First-principles data

ordered Zr$_{0.5}$Ti$_{0.5}$As (space group P-3m1); DFT (r2SCAN); energy above hull (E$_{hull}$): 14 meV atom⁻¹; crystal binding energy relative to isolated atoms: 5.21 eV/atom; N(E$_F$): 0.41 per eV per atom; γ$_{band}$: 1.94 mJ/(mol K²); ρ: 6.35 g/cm^3
Ir$_2$TiGa (space group I4/mmm); DFT (r2SCAN); energy above hull (E$_{hull}$): 0.0 meV atom⁻¹; crystal binding energy relative to isolated atoms: 6.32 eV/atom; N(E$_F$): 0.24 per eV per atom; γ$_{band}$: 2.20 mJ/(mol K²); ρ: 14.57 g/cm^3; energy of formation including the spin-orbit interaction: -0.851 eV/atom
Hf$_2$ZrNiPd$_3$As$_4$ (space group Pm); DFT (r2SCAN); energy above hull (E$_{hull}$): 19 meV atom⁻¹; crystal binding energy relative to isolated atoms: 5.11 eV/atom; N(E$_F$): 0.09 per eV per atom; γ$_{band}$: 2.3 mJ/(mol K²); ρ: 9.66 g/cm^3; energy of formation including the spin-orbit interaction: -0.847 eV/atom
Ba5AuO (space group C2/c); DFT (r2SCAN); energy above hull (E$_{hull}$): 36 meV atom⁻¹; crystal binding energy relative to isolated atoms: 3.36 eV/atom; N(E$_F$): 0.70 per eV per atom; γ$_{band}$: 11.62 mJ/(mol K²); ρ: 4.07 g/cm^3; energy of formation including the spin-orbit interaction: -1.009 eV/atom
Yb$_2$PdWO$_6$ (space group C2/m); r²SCAN+U; energy above hull (E$_{hull}$): 244 meV atom⁻¹; N(E$_F$): 0.98 per eV per atom; γ$_{band}$: 23.1 mJ/(mol K²); ρ: 9.35 g/cm^3; density of states at the Fermi level with spin-orbit coupling: 0.99 per eV per atom
Sr$_6$AgAu$_2$N (space group P2$_1$/c); DFT (r2SCAN); energy above hull (E$_{hull}$): 69 meV atom⁻¹; crystal binding energy relative to isolated atoms: 3.07 eV/atom; N(E$_F$): 0.53 per eV per atom; γ$_{band}$: 12.5 mJ/(mol K²); ρ: 5.45 g/cm^3; energy of formation including the spin-orbit interaction: -0.541 eV/atom
BaPdTlPb (space group Cmc21); DFT (r2SCAN); energy above hull (E$_{hull}$): 0.0 meV atom⁻¹; crystal binding energy relative to isolated atoms: 3.33 eV/atom; N(E$_F$): 0.46 per eV per atom; γ$_{band}$: 4.36 mJ/(mol K²); ρ: 9.47 g/cm^3; energy of formation including the spin-orbit interaction: -0.592 eV/atom
Pd$_6$Cu$_5$In (space group Cmmm); DFT (r2SCAN); energy above hull (E$_{hull}$): 0.0 meV atom⁻¹; crystal binding energy relative to isolated atoms: 4.12 eV/atom; N(E$_F$): 0.21 per eV per atom; γ$_{band}$: 6.0 mJ/(mol K²); ρ: 10.69 g/cm^3
Sc$_2$Mg$_2$Ag (space group I4/mmm); DFT (r2SCAN); energy above hull (E$_{hull}$): 17 meV atom⁻¹; crystal binding energy relative to isolated atoms: 2.99 eV/atom; N(E$_F$): 0.68 per eV per atom; γ$_{band}$: 8.05 mJ/(mol K²); ρ: 3.73 g/cm^3
La$_2$RhSn$_6$ (space group Amm2); DFT (r2SCAN); energy above hull (E$_{hull}$): 30 meV atom⁻¹; crystal binding energy relative to isolated atoms: 4.27 eV/atom; N(E$_F$): 0.44 per eV per atom; γ$_{band}$: 9.36 mJ/(mol K²); ρ: 7.36 g/cm^3; energy of formation including the spin-orbit interaction: -0.622 eV/atom
CrFe$_3$P$_4$ (space group Pm); DFT (r2SCAN); energy above hull (E$_{hull}$): 41 meV atom⁻¹; crystal binding energy relative to isolated atoms: 4.32 eV/atom; N(E$_F$): 0.38 per eV per atom; γ$_{band}$: 7.28 mJ/(mol K²); ρ: 6.10 g/cm^3
Ti$_2$Ta$_3$B$_6$ (space group Cmmm); DFT (r2SCAN); energy above hull (E$_{hull}$): 64 meV atom⁻¹; crystal binding energy relative to isolated atoms: 7.30 eV/atom; N(E$_F$): 0.21 per eV per atom; γ$_{band}$: 5.4 mJ/(mol K²); ρ: 10.24 g/cm^3; energy of formation including the spin-orbit interaction: -0.899 eV/atom
Hf$_2$TiIn (space group P4/mmm); DFT (r2SCAN); energy above hull (E$_{hull}$): 18 meV atom⁻¹; crystal binding energy relative to isolated atoms: 5.12 eV/atom; N(E$_F$): 0.35 per eV per atom; γ$_{band}$: 3.28 mJ/(mol K²); ρ: 10.34 g/cm^3; energy of formation including the spin-orbit interaction: -0.176 eV/atom
Ba$_2$PdSn (space group R3m); r²SCAN+rVV10; energy above hull (E$_{hull}$): 126 meV atom⁻¹; crystal binding energy relative to isolated atoms: 3.74 eV/atom; N(E$_F$): 0.55 per eV per atom; γ$_{band}$: 5.24 mJ/(mol K²); ρ: 4.89 g/cm^3; energy of formation including the spin-orbit interaction: -0.648 eV/atom
La$_2$ZrRh$_4$As$_3$ (space group P-4m2); DFT (r2SCAN); energy above hull (E$_{hull}$): 112 meV atom⁻¹; crystal binding energy relative to isolated atoms: 5.47 eV/atom; N(E$_F$): 0.60 per eV per atom; γ$_{band}$: 14.1 mJ/(mol K²); ρ: 8.71 g/cm^3
cerium cobalt silicide (CeCo₉Si₄) (space group I4/mcm); DFT (r2SCAN); energy above hull (E$_{hull}$): 0.0 meV atom⁻¹; crystal binding energy relative to isolated atoms: 5.05 eV/atom; N(E$_F$): 0.42 per eV per atom; γ$_{band}$: 13.7 mJ/(mol K²); ρ: 7.60 g/cm^3; vs experiment: Sommerfeld coefficient = 190 mJ/(mol K²) (roughly, from the heat capacity)